r2SCAN+U shifted to the HSE06 gap gives Ni3Pa2O8 in C2/m a n (λ = 589 nm, E at 17° to c) of 2.13, a real part of the refractive index at 589 nm with the electric field 14° off the b axis of 2.27 and an index of refraction at 589 nm along a principal axis tilted 21° from a of 2.27.
r2SCAN, for the best-conducting or the mean polarisation gives LuSe2 in P4/nmm (remark: above a zero of ε1 at 2.38 eV that is too damped to count) a ħω_p of the lowest plasmon (most conductive polarisation or polarisation average) of 18.91 eV.
r2SCAN gives HfNiIr in P63/mmc an abs. cross section per particle volume (small sphere in water, 400–700 nm) of 12 μm²/μm³ and an abs. cross section per particle volume (small sphere in water, 700–1350 nm) of 5.9 μm²/μm³.
r2SCAN+rVV10 predicts that rock salt lead(II) telluride in Fm-3m (at 300 K) has a cubic force at classical thermal amplitudes (% of harmonic) of 27, a 100 × τ_4ph⁻¹/τ_total⁻¹ for heat-carrying modes of 20 and a percentage of lattice thermal conductivity from wave-like tunnelling of 6.
r2SCAN predicts that LiMg2AlO4 in Cmmm has a high-frequency dielectric constant ε_∞ (r2SCAN) of 2.94.
r2SCAN predicts that Sr2MgIn4Ga3 in P-4m2 has a ρ × λ (worst axis) of 67.8 ×10⁻¹⁶ Ω m².
r2SCAN with HSE06's shift gives Ge11Si23Te66 glass (remark: a learned potential made the glass) an index of refraction (n) for 1550 nm light of 3.375.
r2SCAN predicts that Y3Mg2Pd2CuAl in Amm2 has a 4d orbital population per Y atom (occupied states) of 2.1, a mean energy of the filled yttrium 4d states measured from the Fermi level of -2.06 eV, a 4d orbital population per Pd atom (occupied states) of 9.3, a mean energy of the filled palladium 4d states measured from the Fermi level of -3.49 eV, a 3d orbital population per Cu atom (occupied states) of 9.8 and a mean energy of the filled copper 3d states measured from the Fermi level of -3.41 eV.
r2SCAN gives K4ReO5 (110) in I4 (remark: perhaps lowered by a distortion) a surface energy γ of 0.34 J/m2.
r2SCAN gives GdYV2O8 in I-4m2 (at 600 K) a 50% quantile of the κ_L-weighted phonon frequency distribution of 68 1/cm and a 90% quantile of the κ_L-weighted phonon frequency distribution of 265 1/cm.
r2SCAN+rVV10 gives La3SiSb in Cmmm an average volume per atom of 30.7 Å^3/atom.
r2SCAN predicts that Pd5PbBi in I4/mmm has an average volume per atom of 17.8 Å^3/atom.
r2SCAN gives Pb6Sb6S17 in P2_12_12 a 6s orbital population per Pb atom (occupied states) of 2.0, a lead 6s band centre (filled states only, valence band top at zero) of -7.09 eV, a 6p orbital population per Pb atom (occupied states) of 1.5, a 5s orbital population per Sb atom (occupied states) of 1.8, an antimony 5s band centre (filled states only, valence band top at zero) of -8.46 eV and a 5p orbital population per Sb atom (occupied states) of 2.4.
PET-OMat-S (machine-learned potential) gives BaPt4Mg in F-43m (remark: without LO-TO splitting) a highest optical phonon frequency at Γ of 192 1/cm.
r2SCAN+rVV10 shifted to the HSE06 gap gives C3H9NOSi in P21/c a refractive index in the long-wavelength limit of 1.61, a clamped-ion dielectric permittivity ε(∞) of 2.59, an optical constant n at 589 nm of 1.63, an optical birefringence (λ → ∞) of 0.127, an optical anisotropy Δn (589 nm) of 0.137 and an Abbe number V_d of 45.
r2SCAN predicts that a neutral vacancy on the tellurium sublattice (V_{Te}) in K2Mo3Te4 in Pm-3m (Te-rich) has a defect formation enthalpy ΔH_f of 2.79 eV.
r2SCAN+rVV10 predicts that tetragonal CuInS2(110) with a cubic Rb2S(110) overlayer has an ideal work of separation of 0.863 J/m2, a shortest distance across the interface of 2.46 Å and an interface dipole potential of -2.59 eV.
Measurements on unstrained SnS (Pnma) find a volume of 24.54 Å³/atom (diffraction). PET-MAD-S 1.6 (machine-learned potential) gives alpha-SnS in Pnma (-2.25% uniaxial strain along [010]) an average volume per atom of 25.3 Å^3/atom.
r2SCAN+rVV10 gives AgFe2GaTe4 in I-42m a √⟨u_c²⟩ of Ag at 298 K of 0.164 Å, a u_rms of Ag perpendicular to c at 298 K of 0.156 Å, a √⟨u_c²⟩ of Fe at 298 K of 0.127 Å, a u_rms of Fe perpendicular to c at 298 K of 0.130 Å, a √⟨u_c²⟩ of Ga at 298 K of 0.122 Å and a u_rms of Ga perpendicular to c at 298 K of 0.126 Å.
r2SCAN with HSE06 band edges predicts that Li on Sr's site in Sr3WO6 in R-3 has a zero-phonon line (ZPL) for electron capture at q = 0 of 3.14 eV, a lattice relaxation energy for electron capture by the 0 charge state of 1.38 eV, a mean phonon energy E_ph for capture of an electron by the 0 charge state of 54 meV, a S (Huang–Rhys, lower bound) for e⁻ capture at q = 0 of 25.7, a classical barrier height E_b for radiationless electron capture at defect charge 0 of 0.57 eV and an emission peak energy for radiative electron capture in charge state 0 of 1.76 eV.
r2SCAN gives Cr/Si(110) a γ_int of 0.901 J/m2.
HSE06 predicts that CaCrP2O7 in P-1 (remark: not the ground state) has a calculated largest eigenvalue gap in the neighborhood of the Fermi level of 4.183 eV, a calculated gap between the highest occupied and lowest unoccupied levels of 4.183 eV and a maximum spin magnetic moment on a single atom of 3.318 μB.
SevenNet-0 (machine-learned potential) gives Sc2Rh4Pt2B (101) in I4/mmm (4.6 Å film) a surface energy γ of 1.45 J/m2.
r2SCAN+U gives Ti2NbO5 in Cc a mass density of 4.99 g cm⁻³ and a ΔE vs. competing phases of 54 meV/atom.
HSE06+D3 predicts that Mg4BrClI6 in Cm has a mass density of 4.073 g cm⁻³, an average nearest-neighbour interatomic distance of 2.755 Å, a lattice parameter a of 13.96 Å, a lattice constant b of 8.126 Å, a lattice parameter c of 9.825 Å and a β angle of the conventional unit cell of 134.5 °.
r2SCAN predicts that YHf2N3 in P-3m1 has a modulus of rigidity of 169.6 GPa and an E of 412 GPa.
r2SCAN+rVV10 predicts that hexagonal Ti2InN(0001) with a cubic TaIr3(111) overlayer has an ideal work of separation of 5.74 J/m2, a shortest distance across the interface of 2.46 Å and a contact potential of 0.66 eV.
HSE06 predicts that Sr6YGa(BO3)6 in R-3 has a calculated direct band gap of 6.60 eV and a calculated energy gap including spin-orbit interaction of 6.53 eV.
r2SCAN gives Au4Sn3Sb in I4/mmm (remark: metallic, and in good metals electrons carry most of the heat) a bulk/shear modulus ratio of 5.26, a longitudinal elastic wave velocity (v_l) of 3.06 km/s, a v_t of 1.19 km/s, a mean sound speed of 1.35 km/s, a T_D of 141 K and a κ_L,min of 0.37 W/mK.
r2SCAN+rVV10 predicts that C15H16N2O in Cc has a formation energy relative to the convex hull of 125 meV/atom, a crystal binding energy relative to isolated atoms of 5.00 eV per atom and a mass density of 1.39 g cm⁻³.
r2SCAN gives CeAl4 in I4/mmm an absorptive part of the interband relative permittivity at 0.5 eV of 65, an absorptive part of the interband relative permittivity at 0.75 eV of 54, an absorptive part of the interband relative permittivity at 1 eV of 45, an absorptive part of the interband relative permittivity at 1.25 eV of 34, an absorptive part of the interband relative permittivity at 1.5 eV of 27 and an absorptive part of the interband relative permittivity at 2 eV of 25.
r2SCAN+rVV10 with HSE06 band edges predicts that Pm-3m KZnF3(100) on P-3m1 La2O3(0001) has a valence band offset ΔE_v (positive if lower in La2O3) of -2.17 eV and a conduction band offset ΔE_c (positive if lower in La2O3) of -1.07 eV.